At the r²SCAN level, cubic GaMo4S8 shows a mean atomic volume of 18.0 Å^3/atom. Measurements on it find a volume of 17.77 Å³/atom (diffraction).

At the HSE06+D3 level, alpha-TiPt shows a lattice parameter a of 4.520 Å, a lattice parameter b of 2.715 Å and a c-axis lattice parameter of 4.770 Å. In experiments on TiPt (Pmma), a = 4.592, b = 2.761, c = 4.838 Å (powder, on the paper's own axes).

At the DFT-LDA level, Ba3MgAg2 [P4/mmm] (remark: doubtful: it includes the strain energy of another functional's geometry) shows an E_f of -0.11 eV per atom.

At the r2SCANh level, orthorhombic CaTiO3 [#57] shows a computed min. direct gap of 3.94 eV, a ρ of 4.05 g/cc and an energy relative to the most stable decomposition products of -28 meV atom⁻¹. In experiments on CaTiO3 (orthorhombic perovskite, Pnma), the smallest direct gap is 3.5 eV (Gamma-Gamma, approximate). In experiments on CaTiO3 (orthorhombic phase II, Pnma), the density is 4.1 g/cm³ (298 K).

According to r2SCAN+rVV10, monoclinic FeNbTe3 [#11] has a sliding barrier ΔE_slide of 4.49 meV/Å^2 and a sliding barrier ΔE_slide (larger value if there are two inequivalent gaps) of 4.49 meV/Å^2.

According to r²SCAN, tetragonal ThFeAsN [#129] has a vibrational contribution to the free energy at 50 K of 43 meV atom⁻¹, a vibrational contribution to the free energy at 100 K of 39 meV atom⁻¹, a vibrational contribution to the free energy at 200 K of 23 meV atom⁻¹, a vibrational contribution to the free energy at 600 K of -123 meV atom⁻¹ and a vibrational contribution to the free energy at 1000 K of -341 meV atom⁻¹.

At the AMSET (on r2SCAN's bands) level, rhombohedral SrPt(BO3)2 [#148] shows a μn (photodiode) of 2.7 cm²/Vs and a photodiode hole mobility μh of 1.1 cm²/Vs.

According to r²SCAN, tetragonal SrNi2Ge2 [#139] has a main component Vzz of the EFG tensor at Sr of -2.50 ×10²¹ V/m², a η of the EFG at Sr of 0.00, a magnitude of the Sr quadrupole coupling constant of 18.5 MHz, a highest-frequency Sr NQR line of 3.08 MHz, a main component Vzz of the EFG tensor at Ni of 0.41 ×10²¹ V/m² and a η of the EFG at Ni of 0.00.

At the r²SCAN level, Mg5Pd3 [I4/mcm] shows an interband part of Im ε(ω) at a photon energy of 3 eV of 8.5 and an interband part of Im ε(ω) at a photon energy of 5 eV of 3.1.

According to r²SCAN, the (110) monoclinic Nb2O2(Se2O5)(SeO3)2 surface [#7] (remark: may be polar) has a γ_surf of 0.49 J/m².

According to r²SCAN, the (0001) surface of β-Si3N4 [P63/m] (ending in Si3N4 over Si3N4) has a γ_surf of 3.01 J/m². Experimentally, Si3N4 (phase not stated) has a mean surface energy of 1.8 J/m² (powder, clean, not oxidised).

At the r²SCAN level, Dy4Zn5Ge6 [Cmc21] shows a Bader partial charge averaged over Dy sites of 1.56 e, a Bader partial charge averaged over Zn sites of 0.12 e and a Bader partial charge averaged over Ge sites of -1.14 e.

At the GFN1-xTB (tight binding) level, RuIr8 [I4/mmm] shows a mean atomic volume of 15.1 Å^3/atom.

According to r²SCAN, tetragonal LaRuGa6 [#123] has a single-crystal elastic constant C11 of 146 GPa, a single-crystal elastic constant C12 of 56.8 GPa, a single-crystal elastic constant C13 of 70.8 GPa, a single-crystal elastic constant C33 of 137 GPa, a single-crystal elastic constant C44 of 36.1 GPa and a single-crystal elastic constant C66 of 39.6 GPa.

According to PBEsol+U, monoclinic Cu2Ru3O8 [#12] (remark: without LO-TO splitting) has a top zone-centre optical mode of 723 cm^-1.

At the SevenNet-0 (machine-learned potential) level, rhombohedral NaNO3 [#155] (remark: without LO-TO splitting) shows a top zone-centre optical mode of 1335 cm^-1. Experiment gives NaNO3 (R-3c) a highest zone-centre phonon of 1384 cm⁻¹ (powder, film, micro-Raman).

According to TASK, trigonal Li2GeF6 [#150] has an excess of the minimum direct energy gap over Eg (DFT, TASK functional) of 0.00 eV.

According to r²SCAN, monoclinic ScHf3Zr2N6 [#12] has a n(N 2p) per atom summed over filled states of 4.2 and a DOS-weighted average of E − EF over occupied N 2p states of -5.45 eV.

According to r²SCAN, orthorhombic SrIr5Zn7 [#44] has a mean atomic volume of 15.9 Å^3/atom.

At the HSE level, rhombohedral AuAlF6 [#148] (remark: doubtful: a missing or small moment may come from starting with too little spin, or none) shows a lowest zone-centre optic mode frequency (negative when imaginary) of -2784 cm^-1.

At the r²SCAN level, monoclinic Gd(OH)2Cl [#11] shows a mean Gd Bader volume of 14.5 Å³, a mean O Bader volume of 13.2 Å³, a mean H Bader volume of 2.3 Å³ and a mean Cl Bader volume of 27.0 Å³.

According to r²SCAN, monoclinic Sr8Mn2FeN8 [#12] has a minimum manganese–nitrogen bond distance d_min of 1.70 Å, a minimum iron–nitrogen bond distance d_min of 1.83 Å and a minimum strontium–nitrogen bond distance d_min of 2.51 Å.

According to r²SCAN, L12 TiPt3 (-1% strain applied along the [110] axis) has a mean atomic volume of 15.0 Å^3/atom. As measured, unstrained TiPt3 (Pm-3m) has a volume of 14.80 Å³/atom (diffraction).

At the r2SCANh level, RbLiCd3S4 [Cm] shows an O2 uptake by weight in the first reaction step of 11.5 %.